Simulation summary

| crystal | space group | system | observed | theory | remark | result |
|---|---|---|---|---|---|---|
| rock-salt BaSe | Fm-3m | - | - | PBE | - | G_iso 21.2 GPa; isotropic modulus of elasticity E 53.3 GPa; isotropic Poisson's ratio 0.253; second-order elastic constant C11 80.1 GPa; second-order elastic constant C12 14.0 GPa; second-order elastic constant C13 14.0 GPa |
| LiAgCuBr4 | Imma | - | - | r²SCAN+rVV10 shifted to the HSE06 gap | - | long-wavelength limit of the optical refractive index n∞ 2.40; high-frequency dielectric constant 5.77; refractive index at a wavelength of 589 nm 1.65; long-wavelength birefringence 0.071; birefringence at 589 nm 1.209; photon energy at which the direct absorption coefficient reaches 1 μm⁻¹ 1.62 eV |
| Tl4ZnBr6 | P4/mnc | - | - | r²SCAN+rVV10 | - | volume 30 Å^3/atom |
| Zr3In | P6_3/mmc | lattice parameters set to Ti3In values | - | r²SCAN | - | reflectivity at 589 nm 59.38 %; refractive index at a wavelength of 589 nm 3.196; Im(ñ) at 589 nm 3.724; refractive index at a wavelength of 193 nm 1.468; Im(ñ) at 193 nm 1.932 |
| Y2Zn3N4 | P2_1/m | - | - | r²SCAN | - | volume 13 Å^3/atom |
| ScMg3Zr3 | P6_3/m | - | - | r²SCAN | - | Fermi-level density of states 0.83 per eV per atom |
| NiGe(001)/Ge(001) interface with Sn substituted for Ge | - | 1.03 x 10^14 cm^-2 | - | r²SCAN | the contact is strongly strained; an idealized interface; this method failed its lab check | substitutional impurity energy on the germanium site in the bulk region of NiGe, referenced to the principal interface site 0.56 eV |
| Ni2PdCu9 | P4/mmm | - | - | r²SCAN | - | calculated band gap 0.0 eV |
| a-Si0.63Y0.25Al0.12O1.81 | - | - | - | r²SCAN+rVV10 | a learned potential made the glass | density d 3.09 g/cc |
| YRh2NiB | P4/mmm | - | - | HSE06 | - | bulk modulus B0 188 GPa |
| a-Ge0.25As0.31Se0.44 | - | - | - | r²SCAN+rVV10 | a learned potential made the glass; this method failed its lab check; its conductivities tend to be low | κAF at room temperature 0.160 W m⁻¹ K⁻¹; thermal diffusivity coefficient at room temperature 0.116 mm²/s |
| Lu3Ga5O12 | Ia-3d | - | - | r²SCAN | without LO-TO splitting | highest phonon wavenumber at q = 0 (without LO–TO splitting) 763 cm-1 |
| ZrIrSb | P-62m | - | - | PBEsol | - | lowest ω_opt(Γ) (< 0 if imaginary) -49.98 cm-1 |
| GdCu3O3 | P2/c | - | - | r²SCAN | - | calculated Eg (direct) 0.63 eV |
| LiCl | P6_3mc | - | LiCl (Fm-3m): volume 17.00 Å³/atom (diffraction) | HSE06 | - | volume 21 Å^3/atom |
| CrZn | Pm-3m | - | - | LDA | - | magnetization M 0.0 μB/atom |
| SrNi2TeO6 | R3 | - | - | r²SCAN+U | - | electron DOS effective mass 0.38 m_0; effective conduction band density of states (300 K) 6e+18 cm⁻³; spacing of the two lowest conduction bands in the spin channel of the CBM 1.04 eV; ΔE from CBM to opposite-spin CBM 0.01 eV; mh* 11 m_0; density-of-states mass md* for holes 12 m_0 |
| CSe2 | P4_2/mnm | at 2 GPa | - | LDA | - | volume 23 Å^3/atom |
| Ba2CdH6 | Fm-3m | - | - | PBEsol | - | direction-averaged hole mass mh (harmonic mean) 0.303 m_0; G_Hill 26.73 GPa; aggregate Young's modulus Y (VRH) 65.27 GPa; second-order elastic constant C11 73.44 GPa; second-order elastic constant C12 21.74 GPa |
| monoclinic ZrO2 | P2_1/c | nearest-neighbor Y_{Zr}–Y_{Zr} pair | - | HSE06 | - | transition level ε(0/2-) measured from the VBM 1.14 eV; transition level ε(0/2-) measured down from the CBM 4.07 eV |
| MgAuF6 | R-3 | - | - | r²SCAN | - | ΔHf -2.1 eV/atom |
| Cd3SSeTe | P3m1 | - | - | PET-OMat-S (machine-learned potential) | - | volume 31 Å^3/atom |
| beta-B2O3 | Cmc2_1 | point defect C_{O}, on the 8b lattice site at 0.21, 0.13, 0.35 | - | r²SCAN with HSE06 band edges | further charges may be stable | transition level ε(0/-) measured from the VBM 3.63 eV; transition level ε(0/-) measured down from the CBM 7.00 eV; transition level ε(-/2-) measured from the VBM 6.80 eV; transition level ε(-/2-) measured down from the CBM 3.84 eV |
| fluorite CaF2 | - | nearest-neighbor O_{F}–V_{Ca} pair | - | HSE06 | O_F–v_Ca can rearrange into a lower defect | complex binding energy for (O_{F}–V_{Ca})′′ from O_{F}^{×} + V_{Ca}′′ (isolated defects minus complex) 0.25 eV |
| NaPu4Cl10 | I4/m | - | - | r²SCAN+U | - | volume 27 Å^3/atom |
| NbV3O10 | P1 | at 3 GPa | - | PBEsol | - | volume 12 Å^3/atom |
| YZn2Ge | Amm2 | - | - | PBEsol | - | ΔHf -0.4 eV/atom |
| YBi2InO6 | P2_1/c | - | - | r²SCAN shifted to the HSE06 gap with spin–orbit coupling | - | photon energy at which the direct absorption coefficient reaches 1 μm⁻¹ 3.65 eV; calculated absorption edge offset above Eg 0.02 eV; photon energy at which the direct absorption coefficient reaches 10 μm⁻¹ 3.92 eV; direct contribution to the absorption coefficient at 589 nm 0.00 per μm; η_max of an ideal 0.5 μm thick solar cell (direct transitions only) 0.7 % |
| a-Al0.53La0.47O1.5 | - | - | - | r²SCAN+rVV10 | a learned potential made the glass; this method failed its lab check; its conductivities tend to be low | κAF at room temperature 0.782 W m⁻¹ K⁻¹; thermal diffusivity coefficient at room temperature 0.364 mm²/s |
| AgAu2 | P-3m1 | - | - | r²SCAN | - | ratio of absorption cross-section to particle volume for a small sphere suspended in water at wavelengths of 400 to 700 nm 36 μm²/μm³; ratio of absorption cross-section to particle volume for a small sphere suspended in water at wavelengths of 700 to 1350 nm 0.88 μm²/μm³ |
| Ca2Pd2Ag | C2/c | - | - | r²SCAN | - | per-atom electron population of the occupied Pd(4d) states 9.6; occupied Pd 4d band center relative to the Fermi level -2.72 eV; per-atom electron population of the occupied Ag(4d) states 9.9; occupied Ag 4d band center relative to the Fermi level -4.97 eV |
| C14H12Br2HgN2O4 | C2/c | - | - | r²SCAN+rVV10 shifted to the HSE06 gap | - | long-wavelength limit of the optical refractive index n∞ 1.80; high-frequency dielectric constant 3.23; refractive index at a wavelength of 589 nm 1.84; long-wavelength birefringence 0.255; birefringence at 589 nm 0.286; Abbe number (νd) 24 |